DFT results

With HSE06 hybrid DFT, we obtain for hexagonal ZrCoP (P6$_3$/mmc) a computed band gap E$_g$ of 0.00 eV.

With r2SCAN meta-GGA, we obtain for orthorhombic Ba$_4$GaSbO$_8$ (Cmmm) a magnitude of the Sb quadrupole coupling constant of 54.1 MHz and a highest-frequency Sb NQR line of 16.2 MHz.

Calculations on tetragonal TiNi$_2$Ga (P4/mmm) with HSE06 hybrid DFT yield a computed band gap E$_g$ of 0.00 eV.

Calculations on CuScAs2O7 (C2) with r2SCAN meta-GGA yield a B/G of 3.01, a v$_l$ of 6.11 km s⁻¹, a S-wave velocity V$_S$ of 2.93 km s⁻¹, an average sound speed v$_{avg}$ of 3.29 km s⁻¹, a θ$_D$ of 421 K and a κ$_{min}$ of 1.2 W m⁻¹ K⁻¹.

With r2SCAN with HSE06 band edges, we obtain for cobalt on the titanium site in rhombohedral strontium titanate (R$\bar{3}$c) (remark: further charges may be stable; By its imaginary polar vibration the perfect crystal would distort at 0 K, and these numbers are for the undistorted form) a (+2/+1) charge transition level above the VBM of 0.74 eV, a (+2/+1) charge transition level below the CBM of 2.66 eV, a (+1/0) charge transition level above the VBM of 0.96 eV, a (+1/0) charge transition level below the CBM of 2.44 eV, a (0/-1) charge transition level above the VBM of 1.23 eV and a (0/-1) charge transition level below the CBM of 2.17 eV.

Calculations on monoclinic In$_4$Te$_3$S (Pm) with r2SCAN meta-GGA (remark: doubtful: it relaxed to a cell whose proportions differ from the given one's by over 8%) yield a polycrystalline longitudinal sound velocity of 2.668 km s⁻¹, a polycrystalline shear wave velocity of 1.620 km s⁻¹ and a θ$_D$ from elastic constants of 168.6 K.

Calculations on ScNbO4 (Pnc2) with r2SCAN meta-GGA yield a refractive index for light polarized along the a axis of 2.271, a n (E ∥ b) of 2.277 and a n$_c$ of 2.157.

With PBEsol+D4, we obtain for c-boron nitride a V/N of 5.8 Å³ per atom. Experiment gives BN (F-43m) a volume of 5.91 Å³/atom (diffraction).

With HSE06 hybrid DFT, we obtain for tetragonal Ca$_4$SeS$_3$ (P4/mmm) a computed band gap E$_g$ of 3.24 eV.

With r2SCAN meta-GGA, we obtain for triclinic tin(IV) pyrophosphate (P$\bar{1}$) a static dielectric constant κ of 5.7.

Calculations on K2CuPdF6 (I4/mmm) with r2SCAN meta-GGA yield a m$_e$* (∥ ab) of 3.1 m_e and a conduction-band effective mass along c of 1.7 m_e.

With AK13, we obtain for Rb2AuAs (Cmcm) a m$_e$* of 0.52 m_e.